hybrid DFT (HSE06) run on Ba₄RhO₆(101̄1) surface (R3̄c), top layer half a plane of Ba, then 2 O, from the bulk band edges (remark: The ionisation energy lies outside the usual range, so it may be wrong) finished: CBM depth below vacuum = 3.28 eV
HSE06+SOC run on BiSbTe (Pnma), electrons finished: largest ratio of power factor to scattering time at 300 K = 12 ×10¹⁰ W/(m K² s), largest ratio of power factor to scattering time at 600 K = 35 ×10¹⁰ W/(m K² s), largest ratio of power factor to scattering time at 900 K = 57 ×10¹⁰ W/(m K² s)
SevenNet-0 (machine-learned potential) run on ordered PbSe₀.₅S₀.₅ (P3̄m1), 3/3 superlattice finished: bulk modulus = 45 GPa
DFT (r2SCAN) run on AuAl (Pnma), face: (0 1 1), rich: Au finished: minimum surface energy over (011) terminations at the highest allowed gold chemical potential = 0.96 J/m², Φ_(011) for the lowest-energy termination at the Au-rich limit = 4.35 eV
PBEsol+SOC run on Ta4Pt5Pd (P4/mmm), +4.5% uniaxial strain along [100] (remark: doubtful) finished: ΔE vs. the undeformed cell = 25.81 meV per atom
DFT (r2SCAN) run on BaYb(CN₂)Cl₂ (Cm) finished: me* = 0.75 m₀
DFT (r2SCAN) run on In_Si at the TiSi(010)/Si(110) interface, 1.59×10¹⁴ cm⁻² (remark: an idealized interface; this method failed its lab check) finished: n-type Schottky barrier height = 0.33 eV, valence-band Schottky barrier = 0.45 eV
r²SCAN+SOC run on Mg₂CrSbO₆ (P2₁/m) finished: total spin magnetisation (μ₀M_spin) = 0.34 T
r²SCAN shifted to the HSE06 gap run on Na₂PdIn₂O₆ (C2/m) finished: index of refraction at 589 nm almost perpendicular to the ab-plane = 1.98, refractive index for 589 nm light polarised at an angle of 3° to the a-axis = 2.21, RI at 589 nm (along b) = 2.26
DFT (r2SCAN) run on PtInGa (P6̄2m) finished: width of the hyperbolic region = 0.00 eV, absorptive part ε2 of the interband dielectric function averaged from 800 to 2500 nm = 63
DFT (r2SCAN) run on Ti3TaC4 (Pm-3m) finished: N(EF) = 0.21 per eV per atom
DFT (r2SCAN) run on thallium antimony telluride (R3̄m), at a pressure of 3 GPa finished: cell volume per atom = 31.7 A^3/atom [measured: TlSbTe2 (R-3m) at ambient pressure: volume 32.93 Å³/atom (diffraction)]
r²SCAN+U run on Ra₂CrF₆ (Cmce) finished: shortest Cr–F distance = 1.96 Å, shortest Ra–F distance = 2.68 Å
DFT (r2SCAN) run on FeAl₂ (Fddd), temp. 300 K finished: median mean free path Λ of thermal energy carriers = 20 nm, median vg (heat carriers) = 3.7 km/s, median relaxation time τ of the heat carriers = 5.0 ps
DFT (r2SCAN) run on Ba2PdIrO6 (I4/m) finished: E_above_hull = 52 meV per atom, energy of cohesion = 4.95 eV/atom, crystallographic density Dx = 7.86 g/cm³, ΔHf (incl. SOC) = -1.730 eV/atom
DFT (r2SCAN) run on sodium disilicate (Pbcn), temp. 300 K finished: CV = 2.12 MJ/(m³ K)
DFT (r2SCAN) run on SrNi₂IrGa₄ (R3̄m) finished: ρλ product along the least favorable axis = 44.4 ×10⁻¹⁶ Ω m²
DFT (r2SCAN) run on CeIr2B2 (Fddd) finished: logarithmic volume derivative of the magnetic moment = 0.59, bulk modulus of elasticity = 193 GPa
DFT (r2SCAN) run on Cu4Zn3Al2 (P-3m1) finished: N(EF) = 0.15 per eV per atom
DFT (r2SCAN) run on CaAg₄Sb₂ (R3̄m) finished: unscreened Drude plasma frequency ħω_p = 2.51 eV, lowest of the three principal unscreened plasma energies = 2.44 eV, lowest plasmon energy ħω_pl = 10.92 eV, solar absorptance αs (opaque) = 54 %, daylight transmittance of a 10 nm film = 19 %, width of the hyperbolic region = 0.00 eV
DFT (r2SCAN) run on Ca₂LaPaN₄ (P2/m) finished: r2SCAN Eg w/o SOC = 1.48 eV
r²SCAN with HSE06 band edges run on ErS on a ZnSe(110) substrate (remark: this method failed its lab check; 4f levels left out) finished: electron injection barrier = 0.25 eV, hole injection barrier = 2.04 eV
r²SCAN+rVV10 with HSE06 band edges run on rhombohedral NaInS₂(101̄4)/cubic GaAs(110) interface finished: ΔEv (film relative to the substrate) = -1.89 eV, ΔEc (film relative to the substrate) = -0.393 eV
DFT-PBEsol run on Au₂B (Pnnm), fixed Pt₂B cell finished: average nearest-neighbor distance ⟨dNN⟩ = 2.127 Å, average of the 3 shortest interatomic distances from the Au site = 2.158 Å
r²SCAN+rVV10 run on K₂Ag₂MgBr₆ (C2/m) finished: formation energy = -1.27 eV/atom
DFT (r2SCAN) run on Tl₂Zr₃OF₁₂ (R3̄m) finished: Fröhlich polaron constant α of conduction electrons = 28.0, Frohlich coupling strength for holes = 12.4, average ħω_LO = 39 meV
r²SCAN+rVV10 run on CuMnTeSe (R3m) finished: average Bader volume of Cu = 15.8 Å³, average Bader volume of Mn = 15.2 Å³, average Bader volume of Te = 35.5 Å³, average Bader volume of Se = 31.7 Å³
DFT (r2SCAN) run on Cu₂PdIn (F4̄3m) finished: average Bader volume of Cu = 12.8 Å³, average Bader volume of Pd = 17.4 Å³, average Bader volume of In = 15.5 Å³
DFT (r2SCAN) run on Hf₃Zr₃TiN₈ (R3̄m) (remark: metallic, and in good metals electrons carry most of the heat) finished: bulk modulus divided by modulus of rigidity = 1.43, longitudinal elastic wave velocity (vl) = 7.39 km/s, shear wave velocity = 4.44 km/s, Debye sound velocity vD = 4.91 km/s, Debye characteristic temperature = 638 K, minimum lattice thermal conductivity κ_min = 1.7 W/(m K)
DFT (r2SCAN) run on BaZnAs₂O₇ (P2₁/c) finished: ∂Eg/∂p = 22.4 meV/GPa, computed volume deformation potential of the band gap aV = -1.30 eV, computed aV (lowest direct gap) = -1.34 eV, bulk modulus of elasticity = 57.9 GPa
r²SCAN+rVV10 with HSE06 band edges run on chalcopyrite ZnSiSb₂, Sb_Si center (remark: further charges may be stable) finished: 300 K emission peak width (FWHM) for capture of a VBM hole by the 0 charge state = 0.19 eV
r²SCAN+rVV10 run on C₄H₆N₁₁NaO₂ (C2/c) finished: average Bader volume of Na = 9.5 Å³, average Bader volume of C = 6.6 Å³, average Bader volume of O = 21.7 Å³, average Bader volume of N = 13.2 Å³, average Bader volume of H = 3.1 Å³